Task: estimate the r²SCAN+rVV10 result for SrAl2Se2S2 in Cccm, no. 66.
Answer: isochoric heat capacity (50 K) 46.2 J/(mol K), isochoric heat capacity (100 K) 93.1 J/(mol K), isochoric heat capacity (200 K) 138.6 J/(mol K), isochoric heat capacity (298 K) 155.4 J/(mol K), isochoric heat capacity (600 K) 169.4 J/(mol K) and isochoric heat capacity (1000 K) 172.9 J/(mol K)

As measured, Nb3Te4 (P63/m) has a band gap of 0 eV (Nb3Te4 type, a metal, no gap) and a Sommerfeld coefficient of 18.69 mJ/(mol K²).
Task: estimate the r²SCAN+DMFT at 600 K with a fixed double counting, paramagnetic result for Nb3Te4 in P63/m.
Answer: paramagnet's gap by DMFT 0.0 eV, mass enhancement by DMFT 1.10, electronic heat capacity coefficient γ by DMFT, per formula unit 9.2 mJ/(mol K²), largest instantaneous local moment along one axis by DMFT 1.69 μB and paramagnet's largest lasting local moment along one axis by DMFT 0.08 μB

Task: estimate the PBEsol+DMFT result for RuSnPb7 in P-6, no. 174.
Answer: electronic heat capacity coefficient γ 13.419 mJ/(mol K²)

Task: estimate the r²SCAN result for CaZn9Al2 in I41/amd, no. 141.
Answer: energy above hull 39 meV/atom, cohesive energy 2.03 eV/atom, states at Fermi level 0.27 per eV per atom, unenhanced Sommerfeld coefficient 7.6 mJ/(mol K²) and density 5.89 g/cm³

Q: What does PBEsol+DMFT give for Y2OsNiGe4 in Pm, no. 6?
A: The electronic heat capacity coefficient γ is 11.712 mJ/(mol K²).

Task: estimate the r²SCAN+U+rVV10 result for MnVI6 in C2/m, no. 12.
Answer: energy above hull 88 meV/atom, states at Fermi level 0.73 per eV per atom, unenhanced Sommerfeld coefficient 13.84 mJ/(mol K²), density 5.08 g/cm³ and formation energy with spin-orbit coupling -0.523 eV/atom

Task: estimate the r²SCAN result for K6HfF12 in R-3, no. 148.
Answer: energy above hull 74 meV/atom, cohesive energy 4.12 eV/atom, states at Fermi level 0.69 per eV per atom, unenhanced Sommerfeld coefficient 31.0 mJ/(mol K²), density 2.91 g/cm³ and formation energy with spin-orbit coupling -2.959 eV/atom

In the lab, BaMoO3 (cubic perovskite, Pm-3m) shows a heat capacity of 103.4 J/(mol K) (powder, 298 K, thermal-relaxation calorimetry).
Q: What does r²SCAN+U give for BaMoO3 in C2221, no. 20?
A: The isochoric heat capacity (50 K) is 24.5 J/(mol K), the isochoric heat capacity (100 K) is 51.5 J/(mol K), the isochoric heat capacity (200 K) is 85.5 J/(mol K), the isochoric heat capacity (298 K) is 102.0 J/(mol K), the isochoric heat capacity (600 K) is 118.0 J/(mol K) and the isochoric heat capacity (1000 K) is 122.0 J/(mol K).

Task: estimate the r²SCAN result for ZrSiSb2 in Pm, no. 6.
Answer: energy above hull 56 meV/atom, cohesive energy 4.30 eV/atom, states at Fermi level 0.05 per eV per atom, unenhanced Sommerfeld coefficient 0.44 mJ/(mol K²), density 6.70 g/cm³ and formation energy with spin-orbit coupling -0.434 eV/atom

Task: estimate the r²SCAN result for RhPd4Pt4 in I4/mmm, no. 139.
Answer: energy above hull 23 meV/atom, cohesive energy 4.96 eV/atom, states at Fermi level 1.19 per eV per atom, unenhanced Sommerfeld coefficient 25.29 mJ/(mol K²), density 16.08 g/cm³ and formation energy with spin-orbit coupling -0.016 eV/atom

Task: estimate the r²SCAN result for Sc3AgAl3Sn2 in P-62m, no. 189.
Answer: energy above hull 68 meV/atom, cohesive energy 4.05 eV/atom, states at Fermi level 0.46 per eV per atom, unenhanced Sommerfeld coefficient 9.72 mJ/(mol K²), density 5.15 g/cm³ and formation energy with spin-orbit coupling -0.469 eV/atom

Task: estimate the r²SCAN result for CuCo4GaS8 in F-43m, no. 216.
Answer: isochoric heat capacity (50 K) 35 J/(mol K), isochoric heat capacity (100 K) 125 J/(mol K), isochoric heat capacity (200 K) 251 J/(mol K), isochoric heat capacity (298 K) 298 J/(mol K), isochoric heat capacity (600 K) 336 J/(mol K) and isochoric heat capacity (1000 K) 344 J/(mol K)